{"formula": "Y3GaO6", "sg": "Cmc21", "case": "under 4 GPa", "xc": "DFT-HSE06", "a [Å]": 8.753, "unit-cell parameter b [Å]": 10.98, "length of lattice vector c [Å]": 5.357, "calculated density [g/cc]": 5.579, "avg. NN distance r_NN [Å]": 2.015, "d_min(Ga–first shell) [Å]": 1.823, "experimental value": "Y3GaO6 (Cmc21): a = 8.843, b = 11.098, c = 5.398 Å (powder, 295 K, X-ray diffraction, on the paper's own axes)"}
{"formula": "BiTeO4", "sg": "C2/c", "xc": "DFT-r2SCAN", "calculated density [g/cc]": 7.64}
{"formula": "SrZn(SeO4)2", "sg": "R-3", "case": "p-type transport", "xc": "HSE06 + SOC", "remark": "The holes are so heavy that they may hop rather than move in bands, which the calculation assumes", "absolute Seebeck coefficient S(T = 900 K) at doping level N = 1e+18 cm⁻³ [uV/K]": 902, "absolute Seebeck coefficient S(T = 900 K) at doping level N = 1e+19 cm⁻³ [uV/K]": 703, "absolute Seebeck coefficient S(T = 900 K) at doping level N = 1e+20 cm⁻³ [uV/K]": 505, "absolute Seebeck coefficient S(T = 900 K) at doping level N = 1e+21 cm⁻³ [uV/K]": 306}
{"formula": "C8H6Br2CuN2", "sg": "C2/m", "xc": "r2SCAN+rVV10 shifted to the HSE06 gap", "calculated onset energy in excess of the band gap E_g [eV]": 0.03, "E_onset (direct absorption, α = 10/μm) [eV]": 2.72, "direct optical absorption coefficient α at λ = 589 nm [per μm]": 0.00, "ideal PCE at 0.5 μm absorber thickness (direct transitions only) [%]": 6.3}
{"formula": "Tm3AuO6", "sg": "P-1", "xc": "DFT-r2SCAN", "hole effective mass at 26° from [1−10] [m₀]": 1.4, "hole effective mass at 19° from [1−1−1] [m₀]": 2.2, "effective hole mass along a direction 16° from the a axis [m₀]": 4.3}
{"formula": "AgIn0.733Al0.267O2", "sg": "R-3m", "case": "random solid solution", "xc": "DFT-HSE06", "calculated E_g^SOC [eV]": 1.87, "calculated minimum direct band gap over the sampled k-points [eV]": 2.95, "calculated band gap bowing parameter [eV]": 0.26}
{"formula": "RhPd2Be3", "sg": "P4/mmm", "xc": "DFT-r2SCAN", "calculated band gap E_g [eV]": 0.00}
{"formula": "amorphous Si3N4", "case": "Ga on Si's site, mean over sites, Fermi level at the valence band's top, against α-Ga and Si", "xc": "DFT-r2SCAN", "remark": "the same calculation in HSE06 failed its lab check in oxides; a learned potential made the glass", "formation energy of the defect with charge 0 [eV]": 2.79, "formation energy of the defect with charge -1 [eV]": 3.01, "formation energy of the defect with charge -2 [eV]": 5.59, "formation energy of the defect with charge -3 [eV]": 8.70}
{"formula": "trigonal Zr5Te6 (10-10) on α-GaGeTe (0001)", "xc": "r2SCAN+rVV10 with HSE06 band edges", "remark": "this method failed a lab check: a barrier's change between two metals on one substrate", "n-type Schottky barrier height [eV]": 0.438, "p-type Schottky barrier height [eV]": 0.366}
{"formula": "PtPdCoNi", "sg": "Imma", "xc": "DFT-PBEsol", "cell volume per atom [Å³ per atom]": 12.8}
{"formula": "ZnIrTaO6", "sg": "P42nm", "case": "at 300 kelvin", "xc": "DFT-r2SCAN", "wavenumber below which vibrational modes carry 50% of the heat current [1/cm]": 60, "wavenumber below which vibrational modes carry 90% of the heat current [1/cm]": 173}
{"formula": "cubic SrF2 (110) with a monoclinic BiScO3 (010) overlayer", "xc": "r2SCAN+rVV10 with HSE06 band edges", "valence band offset (BiScO3 relative to SrF2) [eV]": 2.64, "conduction band offset (BiScO3 relative to SrF2) [eV]": -2.84}
{"formula": "CdHg4S2Se3", "sg": "Imm2", "xc": "DFT-PBEsol", "remark": "without LO-TO splitting", "maximum zone-center phonon frequency (no LO-TO splitting) [1/cm]": 252}
{"formula": "ZnIn2TeSe3", "sg": "P1", "xc": "r2SCAN+rVV10 and r2SCAN", "remark": "signs depend on the cell's orientation", "piezoelectric modulus e31 [C/m²]": 0.03, "piezoelectric modulus e32 [C/m²]": -0.04, "piezoelectric modulus e33 [C/m²]": -0.01, "piezoelectric modulus e34 [C/m²]": 0.03, "piezoelectric modulus e35 [C/m²]": 0.03, "piezoelectric modulus e36 [C/m²]": -0.21}
{"formula": "Nb2WTiC4", "sg": "P3m1", "xc": "DFT-PBEsol", "lowest optical-branch frequency at the BZ center (negative for an imaginary mode) [1/cm]": 46.84}
{"formula": "ScV3O9", "sg": "C2/c", "xc": "DFT-r2SCAN", "dω/dP of the highest-frequency phonon [cm-1/GPa]": 4.5, "mode Grüneisen parameter of the highest-frequency phonon": 0.14, "lowest mode Grüneisen parameter γ_i, excluding modes below 50 cm-1": -2.2, "volumetric elastic modulus [GPa]": 33}
{"formula": "Ga2Si2S3O3", "sg": "P1", "case": "in the Al2Si2S3O3 lattice", "xc": "r2SCAN+D3(BJ)-ATM", "average ε_∞": 5.576, "static refractive index n(0) averaged over directions": 2.361}
{"formula": "Ba2LaOsO6", "sg": "C2/m", "xc": "DFT-r2SCAN", "formation energy relative to the convex hull [meV/atom]": 0.0, "atomisation energy per atom [eV/atom]": 5.99, "calculated density [g/cc]": 7.35, "SOC-corrected formation energy [eV/atom]": -2.679}
{"formula": "NaLiCu2S2", "sg": "Imm2", "xc": "PET-OMat-S+D3(BJ) (machine-learned potential)", "Voigt–Reuss–Hill shear modulus [GPa]": 31.25, "Young's modulus E in the Hill approximation [GPa]": 79.99, "ω_max(Γ) of the simulation cell [1/cm]": 373.0, "NaCuS–LiCuS mixing energy (P63/mmc endmembers as reference) [meV/atom]": 20.44, "Poisson's ratio (Hill)": 0.280, "aggregate compressional wave velocity V_P [km/s]": 5.043}
{"formula": "orthorhombic perovskite YGaO3", "xc": "DFT-r2SCAN", "conduction-band density-of-states effective mass [m₀]": 0.48, "effective density of states for electrons at T = 300 K [cm⁻³]": 8.2e+18, "splitting between the lowest and second-lowest conduction bands [eV]": 1.67, "hole effective mass [m₀]": 3.8, "hole DOS mass m_dh [m₀]": 4.8, "N_V (300 K) [cm⁻³]": 2.7e+20}
{"formula": "MgRuSn4", "sg": "I4/mcm", "xc": "r2SCAN + SOC", "remark": "The undoped crystal's own electrons and holes change the coefficient by 10 μV/K or more up to 10²¹ per cm³ at 300 K, up to 10²¹ at 600 K and up to 10²¹ at 900 K, and the second set's often at heavier doping and lower temperature too. Those values, of which some even have their sign reversed, hang on the overlap, and on giving electrons and holes the same relaxation time. HSE06 gives these bands no gap", "intrinsic Seebeck coefficient along the a axis at 300 K [uV/K]": -20, "intrinsic Seebeck coefficient along the a axis at 600 K [uV/K]": -27, "intrinsic Seebeck coefficient along the a axis at 900 K [uV/K]": -28, "undoped thermopower at 300 K with ∇T along c [uV/K]": 8, "undoped thermopower at 600 K with ∇T along c [uV/K]": 8, "undoped thermopower at 900 K with ∇T along c [uV/K]": 10}
{"formula": "ScAlGe", "sg": "Cmcm", "xc": "DFT-r2SCAN", "imaginary part of the interband dielectric function at 0.5 eV": 20, "imaginary part of the interband dielectric function at 0.75 eV": 25, "imaginary part of the interband dielectric function at 1 eV": 31, "imaginary part of the interband dielectric function at 1.25 eV": 27, "imaginary part of the interband dielectric function at 1.5 eV": 26, "imaginary part of the interband dielectric function at 2 eV": 22}
{"formula": "Ni3Pd3Sn2", "sg": "Pmmm", "xc": "DFT-r2SCAN", "V_zz at the Sn nucleus [×10²¹ V/m²]": -0.57, "EFG asymmetry parameter η at the Sn site": 0.78}
{"formula": "Ti6Fe7Al17", "sg": "Fm-3m", "xc": "DFT-r2SCAN", "calculated density [g/cc]": 4.45, "atomisation energy per atom [eV/atom]": 4.44, "DOS at E_F [per eV per atom]": 0.397}